Within vdW-DF2, Nb3Sb in Pm-3n (-3.6% uniaxial strain along [001]) (remark: doubtful) is found to have a density of states within about 0.2 eV of the Fermi level of 0.470 states/eV per atom.

NbZr₃N₄ in Pm3̄m, cubic was studied in DFT-PBE, where its density of states within about 0.2 eV of the Fermi level equals 0.416 states/eV per atom.

WSiC₂ in P4̄m2, tetragonal was studied in vdW-DF-cx, where its density of states within about 0.2 eV of the Fermi level equals 0.484 states/eV per atom.

Mo₂Ti₂CN in I4̄m2, tetragonal ((100) plane strained biaxially by +2.4%) was studied in DFT-PBE, where its density of states within about 0.2 eV of the Fermi level equals 0.794 states/eV per atom, its energy relative to the unstrained cell equals 16.24 meV/atom and its mean in-plane stress, positive in tension equals 8.399 GPa.

Within DFT (LDA), Ag₂Pt in P3̄m1, trigonal is found to have a density of states within about 0.2 eV of the Fermi level of 0.349 states/eV per atom and a mean Fermi velocity of 9.015 10⁵ m/s.

Within DFT-PBE, VWSi4 in Cmmm is found to have a density of states within about 0.2 eV of the Fermi level of 0.320 states/eV per atom.

LaAl2Ga2 in P-3m1 was studied in DFT-PBE, where its density of states within about 0.2 eV of the Fermi level equals 0.460 states/eV per atom.

Within PBE+SOC, Ag in Fm-3m (remark: doubtful) is found to have a density of states within about 0.2 eV of the Fermi level of 0.275 states/eV per atom.

Within DFT-PBEsol, MoSi2-type Hf2Cu in I4/mmm is found to have a density of states within about 0.2 eV of the Fermi level of 0.498 states/eV per atom, a mean Fermi velocity of 4.200 10⁵ m/s, a shear modulus (Hill average) of 60.76 GPa, a Young's modulus (Hill average) of 157.9 GPa, an elastic constant C11 of 218.8 GPa and an elastic constant C12 of 76.85 GPa.

TaKS₃ in Pm3̄m, cubic was studied in DFT-PBEsol, where its density of states within about 0.2 eV of the Fermi level equals 0.352 states/eV per atom, its shear modulus (Hill average) equals 45.74 GPa, its Young's modulus (Hill average) equals 117.1 GPa, its elastic constant C11 equals 187.8 GPa, its elastic constant C12 equals 39.59 GPa and its elastic constant C44 equals 32.76 GPa.

Within DFT-r2SCAN, rock-salt zirconium nitride ((001) plane strained biaxially by -0.75%) is found to have a density of states within about 0.2 eV of the Fermi level of 0.319 states/eV per atom, a mean Fermi velocity of 10.55 10⁵ m/s, a Drude plasma energy (mean over directions) of 8.994 eV, a Drude plasma energy (in the basal plane) of 9.025 eV, a Drude plasma energy (along c) of 8.933 eV and a resistivity times mean free path, ρλ (mean over directions) of 6.633 10⁻¹⁶ Ω m². Experimentally, ZrN (Fm-3m) has a plasma energy of 8.07 eV (at room temperature, by spectroscopic ellipsometry, on an epitaxial film) and a plasma energy of 7.35 eV (film, 295 K, Drude-Lorentz fit to published optical spectra).

gray tin (tin) ((110) plane strained biaxially by +2.25%) was studied in DFT-PBEsol, where its density of states within about 0.2 eV of the Fermi level equals 0.091 states/eV per atom, its shear modulus (Hill average) equals 20.71 GPa, its Young's modulus (Hill average) equals 52.17 GPa, its energy relative to the unstrained cell equals 7.781 meV/atom, its mean in-plane stress, positive in tension equals 1.708 GPa and its Poisson's ratio (Hill average) equals 0.260. As measured, unstrained Sn (I41/amd) has a Young's modulus of 44.3 GPa (298 K, commercially pure) and a Poisson's ratio of 0.36. As measured, unstrained Sn (tetragonal, I41/amd) has a shear modulus of 18.4 GPa.